{"compound": "monoclinic K3SiTe3", "space_group": "C2/m, monoclinic", "method": "r2SCAN+rVV10", "bulk over shear modulus": 1.67, "longitudinal sound speed [km/s]": 3.04, "transverse sound speed [km/s]": 1.76, "mean sound speed [km/s]": 1.95, "Debye temperature [K]": 175, "minimum lattice thermal conductivity [W/(m K)]": 0.33}
{"compound": "monoclinic Ca2BiMnO6", "space_group": "P2_1/c, monoclinic", "method": "DFT-HSE06", "volume [Å³ per atom]": 12.2}
{"compound": "rhombohedral ordered Sc0.2In0.6Ga0.2N", "space_group": "R3m, rhombohedral", "system": "-2.25% (0001) biaxial strain", "method": "HISS", "calculated band gap [eV]": 2.23}
{"compound": "Ba3Si2As4", "space_group": "C2/c", "method": "r2SCAN + SOC", "valence spin splitting [meV]": 0.00, "valence spin splitting coefficient α [eV Å]": 0.00, "conduction spin splitting [meV]": 0.00, "conduction spin splitting coefficient α [eV Å]": 0.00}
{"compound": "Heusler CuAuZn2", "system": "temperature: 300", "method": "self-consistent phonons (a learned potential corrected by r2SCAN, on DFT's structure as the potential relaxed it when warm)", "lowest static frequency in the superlattice at 300 K by SCPH in a potential corrected to r2SCAN [cm⁻¹]": -8, "static frequency of the softest mode that doubles the cell at 300 K by SCPH in a potential corrected to r2SCAN [cm⁻¹]": 21, "static frequency of the lowest optical mode at Γ at 300 K by SCPH in a potential corrected to r2SCAN [cm⁻¹]": 101, "anharmonicity σ, with zero-point motion, at 300 K by SCPH in a potential corrected to r2SCAN": 0.40, "volume at 300 K by SCPH in a potential corrected to r2SCAN [Å³ per atom]": 14.41, "vibrational free energy at 300 K by SCPH in a potential corrected to r2SCAN [meV per atom]": -54.1, "experiment": "volume 14.38 Å³/atom (diffraction)"}
{"compound": "tetragonal Sc5Al2Sn", "space_group": "I4/mcm, tetragonal", "method": "DFT-r2SCAN", "states at the Fermi level [per eV per atom]": 0.62}
{"compound": "monoclinic RbLiSnCl4", "space_group": "P2_1/m, monoclinic", "method": "r2SCAN+rVV10", "energy above hull [meV/atom]": 56, "cohesive energy [eV/atom]": 3.35, "density [g/cm³]": 3.04, "formation energy with spin-orbit coupling [eV/atom]": -1.754}
{"compound": "triclinic NH4Sb(PO4)F·H2O", "space_group": "P-1, triclinic", "method": "r2SCAN+rVV10", "electrons per atom (filled shells, Sb 5p)": 1.4, "band centre from the valence band top (filled shells, Sb 5p) [eV]": -4.28, "electrons per atom (filled shells, P 3p)": 1.1, "band centre from the valence band top (filled shells, P 3p) [eV]": -5.72, "electrons per atom (filled shells, O 2p)": 5.0, "band centre from the valence band top (filled shells, O 2p) [eV]": -3.73}
{"compound": "spinel Y2MgS4", "space_group": "Fd-3m, cubic", "method": "DFT-r2SCAN", "energy above hull [meV/atom]": 11, "cohesive energy [eV/atom]": 5.30, "density [g/cm³]": 3.17, "experiment": "Y2MgS4 (α, Yb3S4 type, Pnma): density 3.62 g/cm³ (low-temperature modification, direct density measurement)"}
{"compound": "hexagonal Dy3WO6(BO3)", "space_group": "P6_3, hexagonal", "method": "DFT-r2SCAN", "rms displacement along one axis at 298 K (Dy) [Å]": 0.066, "rms displacement along one axis at 298 K (W) [Å]": 0.057, "rms displacement along one axis at 298 K (B) [Å]": 0.071, "rms displacement along one axis at 298 K (O) [Å]": 0.082}
{"compound": "monoclinic ordered AgTe0.5S1.5", "space_group": "Cc, monoclinic", "system": "niobium-on-tellurium substitution (Nb_Te)", "method": "r2SCAN with HSE06 band edges", "unpaired electrons (charge +1)": 0.00, "unpaired electrons (charge 0)": 1, "unpaired electrons (charge -1)": 0.00}
{"compound": "tetragonal ordered YPt2Ge0.5Si1.5", "space_group": "P-4m2, tetragonal", "method": "DFT-r2SCAN", "states at the Fermi level [per eV per atom]": 0.43}
{"compound": "L12 MnPt3", "space_group": "Pm-3m, cubic", "system": "(111)-oriented surface", "method": "DFT-r2SCAN", "work function [eV]": 5.13}
{"compound": "orthorhombic Pd4InSi", "space_group": "Pmc2_1, orthorhombic", "method": "DFT-r2SCAN", "volume [Å³ per atom]": 15.6}
{"compound": "hexagonal Ni2AsTe2", "space_group": "P6_3/mmc, hexagonal", "method": "DFT-r2SCAN", "net moment [μB per atom]": 0.00}
{"compound": "rhombohedral Ag2MnPdCl6", "space_group": "R3, rhombohedral", "method": "r2SCAN+U", "net moment [μB per atom]": 0.30}
{"compound": "tetragonal ordered CaPd2Sb1.5As0.5", "space_group": "P-4m2, tetragonal", "method": "DFT-r2SCAN", "resistivity times mean free path along worst axis [×10⁻¹⁶ Ω m²]": 28.1}
{"compound": "Ba2MgIn4Sn3", "space_group": "P-4m2", "method": "DFT-r2SCAN", "volume [Å³ per atom]": 31.2}
{"compound": "cubic ordered Rb0.25Na0.75CaCl3", "space_group": "Im-3, cubic", "method": "r2SCAN+rVV10", "electron density of states mass [m_e]": 0.43, "effective density of conduction states at 300 K [per cm³]": 7.1e+18, "distance to the next conduction band [eV]": 0.57, "hole mass [m_e]": 5.7, "hole density of states mass [m_e]": 11, "effective density of valence states at 300 K [per cm³]": 9e+20}
{"compound": "monoclinic FeTa2Se6", "space_group": "C2/m, monoclinic", "method": "r2SCAN+rVV10", "electrons per atom (filled shells, Fe 3d)": 6.5, "band centre from the Fermi level (filled shells, Fe 3d) [eV]": -3.12, "electrons per atom (filled shells, Ta 5d)": 3.8, "electrons per atom (filled shells, Se 4p)": 4.4, "band centre from the Fermi level (filled shells, Se 4p) [eV]": -3.46}
{"compound": "monoclinic In2GeSe4", "space_group": "C2/m, monoclinic", "system": "(100)-oriented surface, outermost layer half a layer of Ge, subsurface Se, from the bulk band edges", "method": "DFT-HSE06", "surface ionization energy [eV]": 4.99}
{"compound": "monoclinic sodium yttrium oxide", "space_group": "C2/c, monoclinic", "method": "DFT-r2SCAN", "bulk modulus [GPa]": 101}
{"compound": "HfC(100) on Pb2ZrTiO6(100) [perovskite (110)]", "method": "r2SCAN+rVV10", "remark": "this method failed a lab check: work of separation", "work of separation [J/m²]": 1.46}
{"compound": "monoclinic Ni4LiCu", "space_group": "P2/m, monoclinic", "method": "DFT (LDA)", "net moment [μB per atom]": 0.24}
{"compound": "orthorhombic La2Zn2O5", "space_group": "Pnma, orthorhombic", "method": "DFT-r2SCAN", "shear modulus [GPa]": 43.2, "Young's modulus [GPa]": 116, "Poisson ratio": 0.34, "density [g/cm³]": 6.49, "hydrostatic bulk modulus [GPa]": 123, "universal anisotropy index": 0.12}
{"compound": "Ga on top of a-ZrO2", "method": "r2SCAN with HSE06 band edges", "remark": "a learned potential made the glass; doubtful", "hole barrier [eV]": 3.938}
{"compound": "tetragonal Ti2RhGa2", "space_group": "P4/mbm, tetragonal", "method": "DFT-r2SCAN", "states at the Fermi level per eV per atom of its element (Ti 3d)": 1.17, "states at the Fermi level per eV per atom of its element (Rh 4d)": 0.57, "states at the Fermi level per eV per atom of its element (Ga 4s)": 0.026, "states at the Fermi level per eV per atom of its element (Ga 4p)": 0.15}
{"compound": "tetragonal Mn3P", "space_group": "I-4, tetragonal", "method": "DFT-r2SCAN", "field gradient Vzz (P) [×10²¹ V/m²]": 1.43, "field gradient's asymmetry (P)": 0.82}
{"compound": "cubic K4GeSe4", "space_group": "P-43n, cubic", "system": "chromium-on-germanium substitution (Cr_Ge), at (0, 0, 0) on Wyckoff site 2a, growth optimized to form this defect", "method": "r2SCAN+rVV10 with HSE06 band edges", "formation energy with Fermi level in mid gap [eV]": 0.03}
{"compound": "orthorhombic La5Bi4Se", "space_group": "Immm, orthorhombic", "method": "DFT-PBEsol", "energy of formation [eV per atom]": -1.24}
{"compound": "monoclinic PbSnMgTe3", "space_group": "C2/c, monoclinic", "system": "C2 chemical order, 71% hetero-pairs", "method": "DFT-PBEsol", "remark": "doubtful: a label or description may not fit the structure that was computed", "energy of formation [eV per atom]": -0.48}
{"compound": "rhombohedral Y7MnCl12", "space_group": "R-3, rhombohedral", "method": "r2SCAN+rVV10", "energy above hull [meV/atom]": 78, "cohesive energy [eV/atom]": 4.62, "density [g/cm³]": 3.33}